DFT results

double perovskite AgTlCs₂Br₆ was studied in PBE+D3, where its lattice constant a equals 11.135 Å. As measured, it has a = 11.08 Å.
AlNa₂I₃ in #71 was studied in r2SCAN meta-GGA, where its lattice constant a equals 4.616 Å, its lattice constant b equals 6.534 Å, its lattice constant c equals 13.93 Å, its density equals 3.586 g/cm³, its mean distance to the nearest neighbour equals 3.240 Å and its mean distance from Al to its 6 nearest neighbours equals 3.311 Å.
Within r²SCAN+rVV10, Sn3S5Se in R3 is found to have a lattice constant a of 6.389 Å, a lattice constant c of 18.04 Å, a density of 4.650 g/cm³ and a mean distance to the nearest neighbour of 2.584 Å.
In substituting for Al (site 2 of 2) in D022 TaAl3 in I4/mmm (1 in 27) was studied in r2SCAN meta-GGA, where its lattice constant a equals 3.848 Å, its lattice constant c equals 8.549 Å, its mean distance from the doped site to its 12 nearest neighbours equals 2.872 Å and its change in volume per atom equals 1.147 %.
MnIrSn in F-43m was studied in r2SCAN meta-GGA, where its lattice constant a equals 6.136 Å. As measured, MnIrSn (F-43m) has a = 6.182 Å (diffraction).
Ga₂InBSb₄ in #6 was studied in r2SCAN meta-GGA, where its lattice constant a equals 7.407 Å, its lattice constant b equals 4.238 Å, its lattice constant c equals 7.466 Å, its density equals 5.677 g/cm³, its mean distance to the nearest neighbour equals 2.506 Å and its β of the conventional cell equals 110.2 °.
NiRh₅ in #123 (+1% strain applied along the [001] axis) was studied in r2SCAN meta-GGA, where its lattice constant a equals 2.670 Å, its lattice constant c equals 11.15 Å, its density equals 11.97 g/cm³, its mean distance to the nearest neighbour equals 2.618 Å, its shortest distance from Ni to its first shell of neighbours equals 2.565 Å and its longest distance from Ni to its first shell of neighbours equals 2.670 Å.
L12 YPd3 in Pm-3m was studied in BLYP, where its lattice constant a equals 4.207 Å. When it is measured, a = 4.076 Å (ordered Cu3Au type).
The Ni_Li defect (site 2 of 2) in hexagonal LiO in #194 (1/16 substitution) was studied in DFT (PBEsol), where its lattice constant a equals 3.105 Å, its lattice constant c equals 7.924 Å, its mean distance from the doped site to its 6 nearest neighbours equals 2.011 Å and its change in volume per atom equals 3.737 %.
SnPb₄Se₅ in #166 (pressurized to 4.5 GPa) was studied in HSE06 hybrid DFT, where its lattice constant a equals 4.229 Å, its lattice constant c equals 51.89 Å, its density equals 8.320 g/cm³, its mean distance to the nearest neighbour equals 2.985 Å, its shortest distance from Sn to its first shell of neighbours equals 2.943 Å and its longest distance from Sn to its first shell of neighbours equals 2.943 Å.
Within PBE+U, Mn₂KCs₂F₇ in #139 is found to have a lattice constant a of 4.342 Å and a lattice constant c of 23.45 Å.
Within r2SCAN meta-GGA, the Sn_P defect (site 1 of 2) in In₆P₂As₃Sb in #156 (1/6 substitution) is found to have a lattice constant a of 4.037 Å, a lattice constant c of 20.00 Å, a mean distance from the doped site to its 6 nearest neighbours of 3.005 Å and a change in volume per atom of 1.842 %.
Within r2SCAN meta-GGA, InAl2NAs2 in P3m1 is found to have a lattice constant a of 3.858 Å, a lattice constant c of 9.368 Å, a density of 4.574 g/cm³, a mean distance to the nearest neighbour of 2.210 Å and a mean distance from In to its 3 nearest neighbours of 2.312 Å.
Within r2SCAN meta-GGA, NiV₃ in #223 is found to have a lattice constant a of 4.641 Å, a density of 7.028 g/cm³, a mean distance to the nearest neighbour of 2.389 Å and a mean distance from Ni to its 12 nearest neighbours of 2.594 Å. Measurements on it find a = 4.71 Å (A15).
CrNa₃H₆ in #12 (under biaxial strain of -0.5% in the (001) plane) was studied in HSE06 hybrid DFT, where its lattice constant a equals 9.295 Å, its lattice constant b equals 5.383 Å, its lattice constant c equals 5.427 Å, its density equals 1.878 g/cm³, its mean distance to the nearest neighbour equals 1.886 Å and its shortest distance from Na to its first shell of neighbours equals 2.186 Å.
In substituting for Mo (next to 3 S and 3 Se) in W2Mo2S5Se3 in Cm (1 in 4) was studied in rVV10, where its lattice constant a equals 26.04 Å, its lattice constant b equals 3.322 Å, its lattice constant c equals 5.791 Å, its mean distance from the doped site to its 6 nearest neighbours equals 2.648 Å and its change in volume per atom equals 3.613 %.
C8H26Al2N4 in P-1 (+1% biaxial strain in the (001) plane) was studied in HSE06+D3, where its lattice constant a equals 6.135 Å, its lattice constant b equals 6.901 Å, its lattice constant c equals 8.505 Å, its density equals 1.151 g/cm³, its mean distance to the nearest neighbour equals 1.180 Å and its shortest distance from C to its first shell of neighbours equals 1.091 Å.
Within DFT-LDA, alpha-ThSi2-type LaSi₂ is found to have a lattice constant a of 4.237 Å and a lattice constant c of 13.761 Å. Experimentally, LaSi2 (I41/amd) has a = 4.27, c = 13.72 Å (Cc type (ThSi2)).
beta-CdTeO₃ in #62 was studied in r²SCAN+D4, where its lattice constant a equals 7.425 Å, its lattice constant b equals 14.506 Å and its lattice constant c equals 11.027 Å. Experiment gives CdTeO3 (Pnma) a = 7.458, b = 14.522, c = 11.046 Å (293 K, diffraction, on the paper's own axes).
Within r2SCAN meta-GGA, Al₄Co₂RhRu in #139 (under biaxial strain of +0.75% in the (001) plane) is found to have a lattice constant a of 4.153 Å, a lattice constant c of 11.52 Å, a density of 7.185 g/cm³, a mean distance to the nearest neighbour of 2.513 Å, a shortest distance from Ru to its first shell of neighbours of 2.552 Å and a longest distance from Ru to its first shell of neighbours of 2.552 Å.
Within r2SCAN meta-GGA, ordered PbS₀.₂₅Te₀.₇₅ in #166 (under biaxial strain of +1.5% in the (0001) plane) is found to have a lattice constant a of 4.590 Å, a lattice constant c of 87.07 Å, a density of 7.798 g/cm³, a mean distance to the nearest neighbour of 3.199 Å, a shortest distance from Te to its first shell of neighbours of 3.260 Å and a longest distance from Te to its first shell of neighbours of 3.272 Å.
SnPbSTe in #119 was studied in r2SCAN meta-GGA, where its lattice constant a equals 6.234 Å, its lattice constant c equals 12.29 Å, its density equals 6.749 g/cm³ and its mean distance to the nearest neighbour equals 2.942 Å.
Within DFT (PBE), BaKB₅O₉ in #14 is found to have a lattice constant a of 6.746 Å, a lattice constant b of 14.705 Å, a lattice constant c of 8.652 Å and a cell angle β of 104.51 degrees.
Within r2SCAN meta-GGA, the Te_Bi defect in TaBiBa₂O₆ in #148 (1/4 substitution) is found to have a lattice constant a of 6.129 Å, a lattice constant c of 14.68 Å, a mean distance from the doped site to its 6 nearest neighbours of 2.451 Å and a change in volume per atom of 1.201 %.